DFT results

Calculations on Sr2EuCu2NbO8 (I4/mcm, no. 140) with r2SCAN+U yield a largest spin moment within a sphere of 6.03 μB, a mean spin splitting in the top 1 eV of filled states of 0.001 eV, a mean spin splitting in the bottom 1 eV of empty states of 0.00 eV and a best other order less best altermagnet of 0.0 meV per magnetic atom.
Calculations on HfV2Pd9 (P4/mmm, no. 123) with r2SCAN meta-GGA yield a largest spin moment within a sphere of 1.87 μB.
With r2SCAN meta-GGA, we obtain for Mn2Ru3Ga (Cmmm) a largest spin moment within a sphere of 3.36 μB.
With r2SCAN meta-GGA, we obtain for Y7Fe2Se2 (Imm2, no. 44) a largest spin moment within a sphere of 2.52 μB and a best other order less best altermagnet of -10 meV per magnetic atom.
Calculations on ScHf2Fe (Cmcm, no. 63) with r2SCAN meta-GGA yield a largest spin moment within a sphere of 1.69 μB.
Calculations on W2RuB2 (Immm, no. 71) with r2SCAN meta-GGA yield a largest spin moment within a sphere of 0.25 μB.
With r2SCAN+U, we obtain for CaCoF4 (I4/mcm, no. 140) a largest spin moment within a sphere of 2.63 μB, a mean spin splitting in the top 1 eV of filled states of 0.043 eV, a mean spin splitting in the bottom 1 eV of empty states of 0.023 eV and a best other order less best altermagnet of -0.1 meV per magnetic atom.
Calculations on InTi4Se8 (F-43m, no. 216) with r2SCAN meta-GGA yield a largest spin moment within a sphere of 0.58 μB and a best other order less best altermagnet of -46 meV per magnetic atom.
Calculations on Ba2MgPuO6 (Fm-3m, no. 225) with r2SCAN+U yield a largest spin moment within a sphere of 2.10 μB.
With r2SCAN meta-GGA, we obtain for Sc6ZnGa3 (P21/m, no. 11) a largest spin moment within a sphere of 0.37 μB.
Calculations on NaFeP2O7 (P21/c) with r2SCAN+U yield a largest spin moment within a sphere of 4.05 μB, a mean spin splitting in the top 1 eV of filled states of 0.019 eV, a mean spin splitting in the bottom 1 eV of empty states of 0.002 eV and a best other order less best altermagnet of 0.3 meV per magnetic atom.
With r2SCAN meta-GGA, we obtain for Cu3Nb2O8 (P-1, no. 2) a largest spin moment within a sphere of 0.66 μB. As measured, Cu3Nb2O8 (P-1) has an ordered moment of 0.89 μB (for Cu, the larger of two copper sites' moments, at 1.6 K, by neutron diffraction, on a powder).
With r2SCAN meta-GGA, we obtain for Co3InSn2 (P6/mmm) a largest spin moment within a sphere of 1.21 μB.
With r2SCAN+U, we obtain for AgCoF3 (C2/m) a largest spin moment within a sphere of 2.61 μB.
With r2SCAN+U, we obtain for Ag3UCl8 (C222) a largest spin moment within a sphere of 1.12 μB.
With r2SCAN meta-GGA, we obtain for GdFe5P3 (Pnma, no. 62) a largest spin moment within a sphere of 7.02 μB, a mean spin splitting in the top 1 eV of filled states of 0.023 eV, a mean spin splitting in the bottom 1 eV of empty states of 0.015 eV and a best other order less best altermagnet of 31 meV per magnetic atom.